compound & method & unit cell volume [Å³] \\
\hline
Eu3Ag2 (P4/mbm, Z = 2, diffraction) & experiment & 323 \\
CsBr (Pm-3m, 2 atoms per cell, 300 K) & experiment & 79 \\
NaZrCuS3 (Cmcm, Z = 4, single crystal, single-crystal X-ray diffraction) & experiment & 460 \\
Zn2CuAu (Cu2MnAl type, Fm-3m, 16 atoms per cell) & experiment & 228 \\
Ti2Cu3 (I4/mmm, Z = 2) & experiment & 137 \\
CuH4C5N3O (Pnma, Z = 4, 295 K, diffraction) & experiment & 619 \\
C5H9O2 (P-1, 32 atoms per cell, 90 K, diffraction) & experiment & 272 \\
BaGe3Pt (I4mm, 10 atoms per cell, 293 K, diffraction) & experiment & 213 \\
Y3Fe2(AlO4)3 (garnet, Ia-3d, 160 atoms per cell) & experiment & 1800 \\
Sr2NiWO6 (I4/m, 20 atoms per cell, 300 K, neutron powder diffraction) & experiment & 245 \\
K2ZrSi3O9 (wadeite, P63/m, 30 atoms per cell) & experiment & 418 \\
TiBe2 (cubic Laves phase, Fd-3m, 24 atoms per cell) & experiment & 269 \\
KH (rock-salt, Fm-3m, Z = 4) & experiment & 186 \\
BaSrFe4O8 (BaCaFe4O8 type, P-31m, Z = 1, X-ray powder diffraction) & experiment & 208 \\
NiMnSb (C1b half-Heusler, F-43m, 12 atoms per cell) & experiment & 208 \\
GdSi2Au2 (I4/mmm, Z = 2, diffraction) & experiment & 183 \\
Tl2MoO4 (P-3m1, 14 atoms per cell, 350 K, diffraction) & experiment & 276 \\
LiCrGe2O6 (P21/c, 40 atoms per cell, 295 K, diffraction) & experiment & 432 \\
Ca3Sc2Si3O12 (Ia-3d, Z = 8, diffraction) & experiment & 1840 \\
MgB2 (P6/mmm, 3 atoms per cell) & experiment & 29 \\
YMnO3 (P63cm, Z = 6, 200 K, diffraction) & experiment & 376 \\
CsMgPH12O10 (P63mc, Z = 2, 293 K, diffraction) & experiment & 489 \\
ThMnSe3 (Cmcm, 20 atoms per cell, diffraction) & experiment & 479 \\
TiN (Fm-3m, 8 atoms per cell, powder X-ray diffraction) & experiment & 76 \\
BaZnP2O7 (P-1, 22 atoms per cell, diffraction) & experiment & 286 \\
Ge2Bi2Te5 (alloy, P-3m1, Z = 1, powder XRD) & experiment & 276 \\
Fe3O4 (inverse spinel, Fd-3m, Z = 8, X-ray diffraction) & experiment & 586 \\
Cs2SnBr6 (cubic vacancy-ordered perovskite, Fm-3m, 36 atoms per cell, powder XRD) & experiment & 1270 \\
SiO2 (P43212, 36 atoms per cell) & experiment & 480 \\
CaCuGe (Pna21, Z = 12, diffraction) & experiment & 701 \\
LiAl5O8 (spinel type, ordered, P4332, 56 atoms per cell) & experiment & 494 \\
ZnC4N6 (Pnma, 44 atoms per cell, 123 K, diffraction) & experiment & 683 \\